Computed values

CrMnO4 [Cmcm], T = 300 K
functional: r2SCAN+U
lattice thermal conductivity κL in the a direction: 8.3 W/(m·K)
lattice thermal conductivity along the b axis: 5.3 W/(m·K)
lattice part of the thermal conductivity along c: 5.8 W/(m·K)

YAlSe3 [Pm], at 600 K
functional: r2SCAN+rVV10
lattice thermal conductivity κL in the a direction: 0.48 W/(m·K)
lattice thermal conductivity along the b axis: 1.6 W/(m·K)
lattice part of the thermal conductivity along c: 0.63 W/(m·K)

Na3O4Ru [C2/m], T = 300 K
functional: DFT (r2SCAN)
lattice thermal conductivity κL in the a direction: 2.3 W/(m·K)
lattice thermal conductivity along the b axis: 1.9 W/(m·K)
lattice part of the thermal conductivity along c: 2.4 W/(m·K)

P3Ru [P-1], T = 300 K
functional: DFT (r2SCAN)
lattice heat conductivity: 32 W/(m·K)
κ_lat without phonon-isotope scattering: 34 W/(m·K)
lattice thermal conductivity at a grain size of 100 nm: 14 W/(m·K)
phonon thermal diffusivity: 15 mm²/s
constant-volume volumetric heat capacity ρc_v: 2.20 MJ/(m³ K)
heat-capacity-weighted mean anharmonic linewidth relative to frequency (%): 0.24

Na4OI2 [I4/mmm], at 300 K
functional: DFT (r2SCAN)
lattice thermal conductivity κL in the a direction: 1.5 W/(m·K)
lattice thermal conductivity along the b axis: 1.5 W/(m·K)
lattice part of the thermal conductivity along c: 0.84 W/(m·K)

KSe8V5 [Cm], T = 600 K
functional: DFT (r2SCAN)
lattice heat conductivity: 0.95 W/(m·K)
κ_lat without phonon-isotope scattering: 0.96 W/(m·K)
lattice thermal conductivity at a grain size of 100 nm: 0.84 W/(m·K)
phonon thermal diffusivity: 0.50 mm²/s
constant-volume volumetric heat capacity ρc_v: 1.91 MJ/(m³ K)
heat-capacity-weighted mean anharmonic linewidth relative to frequency (%): 5.3

Cu3TeS3Cl [R3m], at 300 K
functional: DFT (r2SCAN)
lattice heat conductivity: 1.4 W/(m·K)
κ_lat without phonon-isotope scattering: 1.4 W/(m·K)
lattice thermal conductivity at a grain size of 100 nm: 1.0 W/(m·K)
phonon thermal diffusivity: 0.75 mm²/s
constant-volume volumetric heat capacity ρc_v: 1.93 MJ/(m³ K)
heat-capacity-weighted mean anharmonic linewidth relative to frequency (%): 6.6

Ca4O6Pt [R-3c], T = 600 K
functional: DFT (r2SCAN)
lattice heat conductivity: 2.2 W/(m·K)
κ_lat without phonon-isotope scattering: 2.2 W/(m·K)
lattice thermal conductivity at a grain size of 100 nm: 2.0 W/(m·K)
phonon thermal diffusivity: 0.71 mm²/s
constant-volume volumetric heat capacity ρc_v: 3.06 MJ/(m³ K)
heat-capacity-weighted mean anharmonic linewidth relative to frequency (%): 5.3

SSeSi [P2_1/c], T = 600 K
functional: r2SCAN+rVV10
lattice heat conductivity: 1.5 W/(m·K)
κ_lat without phonon-isotope scattering: 1.6 W/(m·K)
lattice thermal conductivity at a grain size of 100 nm: 1.3 W/(m·K)
phonon thermal diffusivity: 0.98 mm²/s
constant-volume volumetric heat capacity ρc_v: 1.58 MJ/(m³ K)
heat-capacity-weighted mean anharmonic linewidth relative to frequency (%): 2.4

S3V2 [P-1], T = 300 K
functional: DFT (r2SCAN)
lattice thermal conductivity κL in the a direction: 0.93 W/(m·K)
lattice thermal conductivity along the b axis: 1.0 W/(m·K)
lattice part of the thermal conductivity along c: 1.1 W/(m·K)

MgN2Zr [I4_1/amd], T = 600 K
functional: DFT (r2SCAN)
lattice heat conductivity: 5.9 W/(m·K)
κ_lat without phonon-isotope scattering: 5.9 W/(m·K)
lattice thermal conductivity at a grain size of 100 nm: 3.9 W/(m·K)
phonon thermal diffusivity: 1.7 mm²/s
constant-volume volumetric heat capacity ρc_v: 3.36 MJ/(m³ K)
heat-capacity-weighted mean anharmonic linewidth relative to frequency (%): 4.2

Ba4CaCu3O9 [Pm-3n], T = 300 K
functional: DFT (r2SCAN)
remark: metallic, and in good metals electrons carry most of the heat; the lattice part leaves out scattering by electrons, so may be too high
lattice heat conductivity: 1.9 W/(m·K)
κ_lat without phonon-isotope scattering: 1.9 W/(m·K)
lattice thermal conductivity at a grain size of 100 nm: 1.7 W/(m·K)
phonon thermal diffusivity: 0.82 mm²/s
constant-volume volumetric heat capacity ρc_v: 2.32 MJ/(m³ K)
heat-capacity-weighted mean anharmonic linewidth relative to frequency (%): 6.3

K2PtC2 [P-3m1], at 600 K
functional: DFT (r2SCAN)
lattice thermal conductivity κL in the a direction: 1.1 W/(m·K)
lattice thermal conductivity along the b axis: 1.1 W/(m·K)
lattice part of the thermal conductivity along c: 9.1 W/(m·K)

Mn2Al4Si5O18 [Cccm], at 300 K
functional: r2SCAN+U
lattice thermal conductivity κL in the a direction: 4.2 W/(m·K)
lattice thermal conductivity along the b axis: 4.7 W/(m·K)
lattice part of the thermal conductivity along c: 6.3 W/(m·K)

NiO7P2Zn [P-1], T = 600 K
functional: r2SCAN+U
lattice thermal conductivity κL in the a direction: 2.7 W/(m·K)
lattice thermal conductivity along the b axis: 2.4 W/(m·K)
lattice part of the thermal conductivity along c: 1.9 W/(m·K)

GaNOZn [Pca2_1], T = 600 K
functional: DFT (r2SCAN)
lattice heat conductivity: 18 W/(m·K)
κ_lat without phonon-isotope scattering: 18 W/(m·K)
lattice thermal conductivity at a grain size of 100 nm: 9.1 W/(m·K)
phonon thermal diffusivity: 5.5 mm²/s
constant-volume volumetric heat capacity ρc_v: 3.29 MJ/(m³ K)
heat-capacity-weighted mean anharmonic linewidth relative to frequency (%): 1.8

Ge2Se4Si [P2_1/c], T = 300 K
functional: r2SCAN+rVV10
lattice thermal conductivity κL in the a direction: 0.82 W/(m·K)
lattice thermal conductivity along the b axis: 0.63 W/(m·K)
lattice part of the thermal conductivity along c: 0.77 W/(m·K)

AlCrGa2O6 [R3], T = 300 K
functional: r2SCAN+U
lattice thermal conductivity κL in the a direction: 15 W/(m·K)
lattice thermal conductivity along the b axis: 15 W/(m·K)
lattice part of the thermal conductivity along c: 17 W/(m·K)

Bi2FeO6Ti [P1], T = 300 K
functional: r2SCAN+U
lattice thermal conductivity κL in the a direction: 2.5 W/(m·K)
lattice thermal conductivity along the b axis: 2.3 W/(m·K)
lattice part of the thermal conductivity along c: 2.2 W/(m·K)

hexagonal MnO3Y [P6_3cm], T = 300 K
functional: r2SCAN+U
lattice heat conductivity: 10 W/(m·K)
κ_lat without phonon-isotope scattering: 10 W/(m·K)
lattice thermal conductivity at a grain size of 100 nm: 5.5 W/(m·K)
phonon thermal diffusivity: 4.0 mm²/s
constant-volume volumetric heat capacity ρc_v: 2.60 MJ/(m³ K)
heat-capacity-weighted mean anharmonic linewidth relative to frequency (%): 2.5

F5KPd2 [Pnma], T = 300 K
functional: DFT (r2SCAN)
lattice heat conductivity: 1.0 W/(m·K)
κ_lat without phonon-isotope scattering: 1.0 W/(m·K)
lattice thermal conductivity at a grain size of 100 nm: 0.94 W/(m·K)
phonon thermal diffusivity: 0.42 mm²/s
constant-volume volumetric heat capacity ρc_v: 2.39 MJ/(m³ K)
heat-capacity-weighted mean anharmonic linewidth relative to frequency (%): 7.2

MgZn4Se5 [P3m1], at 300 K
functional: DFT (r2SCAN)
lattice heat conductivity: 12 W/(m·K)
κ_lat without phonon-isotope scattering: 13 W/(m·K)
lattice thermal conductivity at a grain size of 100 nm: 6.1 W/(m·K)
phonon thermal diffusivity: 7.2 mm²/s
constant-volume volumetric heat capacity ρc_v: 1.67 MJ/(m³ K)
heat-capacity-weighted mean anharmonic linewidth relative to frequency (%): 0.86

Rb2Zr(IO3)6 [R-3], at 600 K
functional: DFT (r2SCAN)
lattice heat conductivity: 0.84 W/(m·K)
κ_lat without phonon-isotope scattering: 0.84 W/(m·K)
lattice thermal conductivity at a grain size of 100 nm: 0.80 W/(m·K)
phonon thermal diffusivity: 0.36 mm²/s
constant-volume volumetric heat capacity ρc_v: 2.29 MJ/(m³ K)
heat-capacity-weighted mean anharmonic linewidth relative to frequency (%): 7.7

AlCrO8W2 [P2/c], T = 300 K
functional: r2SCAN+U
lattice thermal conductivity κL in the a direction: 11 W/(m·K)
lattice thermal conductivity along the b axis: 9.1 W/(m·K)
lattice part of the thermal conductivity along c: 9.8 W/(m·K)

Ba3Fe2O9W [P6_3mc], T = 300 K
functional: r2SCAN+U
lattice heat conductivity: 2.7 W/(m·K)
κ_lat without phonon-isotope scattering: 2.8 W/(m·K)
lattice thermal conductivity at a grain size of 100 nm: 2.2 W/(m·K)
phonon thermal diffusivity: 1.1 mm²/s
constant-volume volumetric heat capacity ρc_v: 2.47 MJ/(m³ K)
heat-capacity-weighted mean anharmonic linewidth relative to frequency (%): 2.8

beta-InSe, T = 300 K
functional: r2SCAN+rVV10
lattice heat conductivity: 8.5 W/(m·K)
κ_lat without phonon-isotope scattering: 8.7 W/(m·K)
lattice thermal conductivity at a grain size of 100 nm: 4.3 W/(m·K)
phonon thermal diffusivity: 6.3 mm²/s
constant-volume volumetric heat capacity ρc_v: 1.35 MJ/(m³ K)
heat-capacity-weighted mean anharmonic linewidth relative to frequency (%): 0.90
measured: InSe (R3m): thermal conductivity = 0.76 W/(m K) (along c, 295 K, time-domain thermoreflectance)

ordered CdTe0.25S0.75 [R3m], T = 300 K
functional: r2SCAN+rVV10
lattice heat conductivity: 3.7 W/(m·K)
κ_lat without phonon-isotope scattering: 3.8 W/(m·K)
lattice thermal conductivity at a grain size of 100 nm: 2.5 W/(m·K)
phonon thermal diffusivity: 2.6 mm²/s
constant-volume volumetric heat capacity ρc_v: 1.43 MJ/(m³ K)
heat-capacity-weighted mean anharmonic linewidth relative to frequency (%): 1.8

SnGeOF2 [C2/m], at 300 K
functional: r2SCAN+rVV10
lattice part of the thermal conductivity along c: 1.9 W/(m·K)

ErNaSe2 [R-3m], T = 300 K
functional: DFT (r2SCAN)
lattice heat conductivity: 3.4 W/(m·K)
κ_lat without phonon-isotope scattering: 3.4 W/(m·K)
lattice thermal conductivity at a grain size of 100 nm: 2.7 W/(m·K)
phonon thermal diffusivity: 2.1 mm²/s
constant-volume volumetric heat capacity ρc_v: 1.60 MJ/(m³ K)
heat-capacity-weighted mean anharmonic linewidth relative to frequency (%): 1.8

BClMg2N2 [Pbca], T = 600 K
functional: DFT (r2SCAN)
lattice thermal conductivity κL in the a direction: 1.4 W/(m·K)
lattice thermal conductivity along the b axis: 1.8 W/(m·K)
lattice part of the thermal conductivity along c: 1.7 W/(m·K)

OPSmZn [R-3m], T = 300 K
functional: DFT (r2SCAN)
lattice heat conductivity: 9.1 W/(m·K)
κ_lat without phonon-isotope scattering: 9.4 W/(m·K)
lattice thermal conductivity at a grain size of 100 nm: 4.9 W/(m·K)
phonon thermal diffusivity: 4.3 mm²/s
constant-volume volumetric heat capacity ρc_v: 2.12 MJ/(m³ K)
heat-capacity-weighted mean anharmonic linewidth relative to frequency (%): 1.8

BaCuO5Pr2 [P4/mbm], T = 300 K
functional: DFT (r2SCAN)
lattice heat conductivity: 3.5 W/(m·K)
κ_lat without phonon-isotope scattering: 3.5 W/(m·K)
lattice thermal conductivity at a grain size of 100 nm: 2.8 W/(m·K)
phonon thermal diffusivity: 1.5 mm²/s
constant-volume volumetric heat capacity ρc_v: 2.37 MJ/(m³ K)
heat-capacity-weighted mean anharmonic linewidth relative to frequency (%): 2.7